Reported measurements

formula & method & NMR chemical shift [ppm] \\
\hline
SrTiO3 (Pm-3m, relative to liquid TiCl₄, by NMR, for Ti) & experiment & -843 \\
CaH4SO6 (C2/c, relative to aqueous CaCl₂, by solid-state NMR, on a powder, for Ca) & experiment & -19.1 \\